crystal	space group	system	measured	theory	remark	result
melt-quenched amorphous SiC₀.₁₂₄ (2.490 g/cc)	-	-	-	r²SCAN+rVV10	a learned potential made the glass	E 133.686 GPa; average distance between bonded atoms 2.259 Å; ΔE_form 0.267 eV atom⁻¹; P 0.590 GPa
AuHg₂GaTe₄	I4̄2m	-	-	MACE-MPA-0 (machine-learned potential)	-	frequency of the lowest Γ-point optical mode (negative values denote imaginary frequencies) 21.22 cm-1
spinel CdGa2O4	Fd-3m	-	-	r2SCAN	-	electric field gradient V_zz at Cd 0.00 ×10²¹ V/m²; electric field gradient V_zz at Ga -3.84 ×10²¹ V/m²; Ga quadrupolar asymmetry parameter η_Q 0.00; Ga quadrupolar coupling constant C_Q (absolute value) 15.9 MHz; highest-frequency Ga NQR line 7.93 MHz; electric field gradient V_zz at O -0.96 ×10²¹ V/m²
CsKLi₂Se₂	P4mm	-	-	PBEsol	-	frequency of the lowest Γ-point optical mode (negative values denote imaginary frequencies) 66.27 cm-1; relative permittivity ε_r (electronic contribution, averaged over directions) 4.315; average lattice thermal conductivity at 300 K 1.440 W/mK; κ_lat ⊥ c at 300 K 1.858 W/mK; κ_ph ∥ c at 300 K 0.605 W/mK; κ_l,avg (300 K, no isotope scattering) 1.458 W/mK
NaPrSe₂	R3̄m	-	-	HSE06	4f levels left out	computed bandgap 2.5 eV
wolframite-type GaTaO4	P2/c	(010) surface, ending in 2 O over Ga	-	r2SCAN	-	out-of-plane displacement of outer oxygen atoms (positive away from the slab centre) 0.00 Å
Ba₂Co₂Ge₂N	P1̄	-	-	r2SCAN	-	electric field gradient V_zz at N -2.56 ×10²¹ V/m²; N quadrupolar asymmetry parameter η_Q 0.76; N quadrupolar coupling constant C_Q (absolute value) 1.27 MHz; highest-frequency N NQR line 1.19 MHz
Sr₂Nb₂O₅	P4/mmm	-	-	r2SCAN	-	mean atomic volume 14 Å³ per atom
Pt3Cu4Zn	Immm	-	-	Eliashberg theory (on r²SCAN's linear response, with PBEsol's spin-orbit correction)	-	Sommerfeld coefficient γ (r2SCAN, SOC-corrected where applicable) 7.14 mJ/(mol K²); anisotropic Migdal–Eliashberg critical temperature T_c (r²SCAN, SOC-corrected where applicable) 0.0 K; EPC constant λ 0.17; isotropic Eliashberg T_c 0.0 K; λ_ep⟨(ħω)²⟩ in r²SCAN, including any correction for spin–orbit coupling 35 meV²; r2SCAN logarithmically averaged phonon energy ħω_log, with the spin-orbit coupling correction if any 11.8 meV
BaMnPF	P4/nmm	-	volume = 20.75 Å³/atom (293 K, diffraction)	r2SCAN	-	mean atomic volume 21 Å³ per atom
Na₃P₃O₉·6H₂O	P1̄	-	-	r²SCAN+rVV10	-	effective mass of electrons 0.57 mₑ
CsEuAsS₃	P2₁/c	at 300 K	-	r²SCAN+rVV10	-	phonon frequency below which 50% of the heat is carried for a grain size of 100 nm 28 cm-1; phonon frequency below which 90% of the heat is carried for a grain size of 100 nm 88 cm-1
TiPd₃Sn	Cmcm	-	-	r2SCAN	-	average Bader volume of Ti 10.1 Å³; average Bader volume of Pd 17.8 Å³; average Bader volume of Sn 16.7 Å³
IrPd₂Al₄	Cmmm	-	-	PBEsol	without LO-TO splitting	ω_max(Γ) 360 cm-1
VWSe₂Te₂	P3m1	on the lattice of TaWSe2Te2	-	HSE06	-	computed bandgap 0.0 eV
ZnTe₀.₄₃₇₅Se₀.₅₆₂₅/Hg₀.₅₆₂₅Zn₀.₄₃₇₅S₀.₆₈₇₅Te₀.₃₁₂₅ heterojunction, strained to InP (110)	-	-	-	HSE06+SOC	-	E_c(second layer) - E_c(first layer) -1.084 eV; E_v(first layer) - E_v(second layer) 0.021 eV; computed E_g(first layer) 1.840 eV; computed E_g(second layer) 0.777 eV
BaPt₂S₄	P2₁/m	-	-	r2SCAN	-	shear elastic modulus 23.3 GPa; E 61.3 GPa; Poisson's coefficient ν 0.32; ρ 6.87 g/cm3; bulk modulus B 53.2 GPa; universal elastic anisotropy (A_U) 0.86
Hf₂TiPd₂Ni₂As₄	Pm	-	-	PET-OMat-S (machine-learned potential)	-	isotropic shear modulus μ (Hill approximation) 55.35 GPa; aggregate Young's modulus Y (VRH) 145.2 GPa; Γ-point frequency of the computational cell's topmost phonon branch 278.1 cm-1; Poisson's ratio (Voigt–Reuss–Hill average) 0.312; v_L (polycrystal) 4.655 km/s; v_t (polycrystal) 2.434 km/s
MnZn	P4/mmm	on the lattice of MnAl	-	r²SCAN-L	-	net magnetic moment μ 1.5 μ_B/atom
Li₂Mn₃SbO₈	P1̄	-	-	r²SCAN+U	-	unsigned on-site spin magnetic moment (Mn, w/ SOC) 3.36 μB; net spin moment with SOC 4.00 μB per formula unit
Hf₃Ge₂/ZnTe(110) interface	-	-	-	r²SCAN with HSE06 band edges	this method failed its lab check	n-type Schottky barrier height 1.05 eV; p-type Schottky barrier height 0.90 eV
hexagonal GaN(101̄0)/wurtzite-derived Zn₂PN₃(100)	-	-	-	r²SCAN+rVV10 with HSE06 band edges	-	E_v(film) - E_v(substrate) -0.209 eV; E_c(film) - E_c(substrate) -1.22 eV
ZrB	R-3m	(0001) surface	-	r²SCAN+D4	-	specific surface energy 1.9 J/m^2
In₄P₃Bi	P4̄3m	-	-	AM05	without LO-TO splitting	ω_max(Γ) 284 cm-1